| formula | space group | case | method | remark | result | experimental value |
|---|---|---|---|---|---|---|
| Ag2MgSiSe4 | I-42m | - | r²SCAN+rVV10 | - | volume 24.8 Å^3/atom | - |
| SrCrReO6 | P312 | - | r²SCAN+U | - | E_f -2.40 eV atom⁻¹ | - |
| Y8Si3Te3Se | R-3m | - | r²SCAN+rVV10 | - | volume-normalised absorption cross-section of a small spherical particle in water over 400–700 nm 17 μm²/μm³; volume-normalised absorption cross-section of a small spherical particle in water over 700–1350 nm 7.4 μm²/μm³ | - |
| wolframite-type InNbO4 | - | Zn(Nb), 1 out of 4 | DFT (PBEsol) | - | total spin magnetic moment of the cell 3 μB; highest spin moment of any atom 0.588 μB | - |
| jacobsite (MnFe2O4) | - | - | r²SCAN+U | without LO-TO splitting | maximum zone-center phonon frequency (no LO-TO splitting) 633 cm^-1 | MnFe2O4 (Fd-3m): highest zone-centre phonon = 609 cm⁻¹ (nanostructure, 6 nm, Raman) |
| AgF2 | I4/mcm | - | r²SCAN + spin-orbit coupling | - | electronic band gap at the r2SCAN+SOC level 0.16 eV | AgF2 (alpha-AgF2, Pbca): band gap = 2.2 eV (ceramic, spectroscopic ellipsometry) |
| Li2MgBr4 | Cmmm | Na(Mg) | r²SCAN with HSE06 band edges | further charges may be stable | no-phonon line energy for electron trapping by the defect in charge state 0 4.47 eV; structural relaxation energy after a defect of charge 0 captures an electron 1.41 eV; ⟨ħω⟩ (e⁻ capture, initial q = 0) 23 meV; lower bound on the HR factor for electron capture at charge 0 60.1; classical NMP barrier (e⁻ capture, initial charge state 0) 1.66 eV; luminescence band maximum for radiative capture of an electron by the defect with charge 0 3.06 eV | - |
| RbK2LaI6 | R3 | - | r²SCAN+rVV10 | - | E_hull 66 meV/atom; cohesive energy E_c 3.25 eV atom⁻¹; crystal density 3.58 g cm⁻³; ΔH_f (incl. SOC) -1.673 eV atom⁻¹ | - |